Simulation summary

Compound, Space group, lab value, Theory, Result
Mg2Pd3Pt, Cmmm, -, r2SCAN meta-GGA, shear modulus G 50.3 GPa; modulus of elasticity 135 GPa; Poisson ratio (ν) 0.34; theoretical density 10.1 g/cc; bulk modulus under hydrostatic loading 138 GPa; AU 1.2
InPtMg₂Ba, "I4mm, No. 107", -, r2SCAN meta-GGA, shear modulus G 15.1 GPa; modulus of elasticity 40.9 GPa; Poisson ratio (ν) 0.36; theoretical density 6.28 g/cc; bulk modulus under hydrostatic loading 46.6 GPa; AU 0.72
ZnCdNi₆B₄, "C2/m, No. 12", -, r2SCAN meta-GGA, shear modulus G 80 GPa; modulus of elasticity 210 GPa
IrO2, Pbcn, -, DFT (PBEsol), shear modulus G 98 GPa; modulus of elasticity 261 GPa
Ru₂FeV, "Fm3̄m, No. 225", -, r2SCAN meta-GGA, shear modulus G 125 GPa; modulus of elasticity 324 GPa; Poisson ratio (ν) 0.29; theoretical density 9.67 g/cc; bulk modulus under hydrostatic loading 256 GPa; AU 0.01
Zr5BSb3, P63/mcm, -, r2SCAN meta-GGA, shear modulus G 81 GPa; modulus of elasticity 200 GPa
Hf₂MgN₃, "C2/m, No. 12", -, r2SCAN meta-GGA, shear modulus G 170 GPa; modulus of elasticity 410 GPa
SnInSc, "Cmcm, No. 63", -, r2SCAN meta-GGA, shear modulus G 42 GPa; modulus of elasticity 104 GPa
TiFe₂Si, "Fm3̄m, No. 225", -, r²SCAN+rVV10, shear modulus G 175 GPa; modulus of elasticity 427 GPa
ZnBaCl₄, "Pbcn, No. 60", -, r²SCAN+rVV10, shear modulus G 11 GPa; modulus of elasticity 30 GPa
Fe₄DySi₂, "Pnnm, No. 58", -, r2SCAN meta-GGA, shear modulus G 76.1 GPa; modulus of elasticity 193 GPa; Poisson ratio (ν) 0.27; theoretical density 7.40 g/cc; bulk modulus under hydrostatic loading 136 GPa; AU 0.75
YNb₃P₆O₂₄, "R3, No. 146", -, r2SCAN meta-GGA, shear modulus G 37.8 GPa; modulus of elasticity 92.8 GPa; Poisson ratio (ν) 0.23; theoretical density 3.13 g/cc; bulk modulus under hydrostatic loading 53.9 GPa; AU 1.3
Ga₅Rb₈H₁₅, "Fd3̄, No. 203", -, r2SCAN meta-GGA, shear modulus G 9.1 GPa; modulus of elasticity 22.1 GPa; Poisson ratio (ν) 0.21; theoretical density 3.01 g/cc; bulk modulus under hydrostatic loading 12.9 GPa; AU 0.11
Rh₃La₂Si, "R3̄m, No. 166", -, r2SCAN meta-GGA, shear modulus G 38.6 GPa; modulus of elasticity 106 GPa; Poisson ratio (ν) 0.37; theoretical density 9.18 g/cc; bulk modulus under hydrostatic loading 132 GPa; AU 3.6
Ti5VRh6, Immm, -, r2SCAN meta-GGA, shear modulus G 78.9 GPa; modulus of elasticity 210 GPa; Poisson ratio (ν) 0.33; theoretical density 8.61 g/cc; bulk modulus under hydrostatic loading 204 GPa; AU 0.42
ScCuSn, P63mc, -, r²SCAN+rVV10, shear modulus G 64 GPa; modulus of elasticity 157 GPa
Fe₂CaO₄, "Cmcm, No. 63", Fe2CaO4 (Pnma): bulk modulus = 181 GPa (synchrotron powder diffraction in a diamond anvil cell); Fe2CaO4 (Pnma): density = 4.68 g/cm³, r²SCAN+U, shear modulus G 90.7 GPa; modulus of elasticity 233 GPa; Poisson ratio (ν) 0.28; theoretical density 4.78 g/cc; bulk modulus under hydrostatic loading 178 GPa; AU 0.12
GdPdIn, Pnma, -, r2SCAN meta-GGA, shear modulus G 26 GPa; modulus of elasticity 72 GPa
MnV₂B₂, "Immm, No. 71", -, r2SCAN meta-GGA, shear modulus G 188 GPa; modulus of elasticity 439 GPa; Poisson ratio (ν) 0.17; theoretical density 6.20 g/cc; bulk modulus under hydrostatic loading 218 GPa; AU 0.33
As₂TeSe₂, "C2/m, No. 12", -, r2SCAN meta-GGA, shear modulus G 12 GPa; modulus of elasticity 30 GPa
CaIn, Pm-3m, -, r2SCAN meta-GGA, shear modulus G 20 GPa; modulus of elasticity 52 GPa
V5Mn6Ga, Immm, -, r2SCAN meta-GGA, shear modulus G 77 GPa
In₉Ni₂Sr, "P6/mmm, No. 191", -, r2SCAN meta-GGA, shear modulus G 15.1 GPa; modulus of elasticity 41.8 GPa; Poisson ratio (ν) 0.38; theoretical density 7.24 g/cc; bulk modulus under hydrostatic loading 57.2 GPa; AU 1.1
Ga₂CuNi₉, "P4/mmm, No. 123", -, r2SCAN meta-GGA, shear modulus G 85.9 GPa; modulus of elasticity 226 GPa; Poisson ratio (ν) 0.31; theoretical density 9.23 g/cc; bulk modulus under hydrostatic loading 203 GPa; AU 1.2
GaGe₂Bi, "I4̄2d, No. 122", -, r²SCAN+rVV10, shear modulus G 31.1 GPa; modulus of elasticity 78.6 GPa; Poisson ratio (ν) 0.26; theoretical density 6.49 g/cc; bulk modulus under hydrostatic loading 55.1 GPa; AU 0.39
ZnPdEu, "Pnma, No. 62", -, r2SCAN meta-GGA, shear modulus G 22.7 GPa; modulus of elasticity 61.4 GPa; Poisson ratio (ν) 0.35; theoretical density 8.55 g/cc; bulk modulus under hydrostatic loading 68.0 GPa; AU 0.74
ScPdAl, Pnma, -, r2SCAN meta-GGA, shear modulus G 31.1 GPa; modulus of elasticity 85.6 GPa; Poisson ratio (ν) 0.38; theoretical density 5.62 g/cc; bulk modulus under hydrostatic loading 115 GPa; AU 2.8
Ag₃N₅O₆, "Cmc2₁, No. 36", -, r2SCAN meta-GGA, shear modulus G 7.8 GPa; modulus of elasticity 21.9 GPa; Poisson ratio (ν) 0.40; theoretical density 4.53 g/cc; bulk modulus under hydrostatic loading 31.4 GPa; AU 3.3
ZrS₃, "P2₁/m, No. 11", -, r²SCAN+rVV10, shear modulus G 26 GPa; modulus of elasticity 65 GPa
Sc₄Te₄Se, "C2/m, No. 12", -, r²SCAN+rVV10, shear modulus G 37.6 GPa; modulus of elasticity 91.6 GPa; Poisson ratio (ν) 0.22; theoretical density 5.46 g/cc; bulk modulus under hydrostatic loading 54.3 GPa; AU 0.36
melilite-type MgBa₂Ge₂O₇, -, -, r2SCAN meta-GGA, shear modulus G 37 GPa; modulus of elasticity 96 GPa
AuSrAs, "P6₃/mmc, No. 194", -, r2SCAN meta-GGA, shear modulus G 35.9 GPa; modulus of elasticity 90.7 GPa; Poisson ratio (ν) 0.26; theoretical density 8.03 g/cc; bulk modulus under hydrostatic loading 59.2 GPa; AU 0.46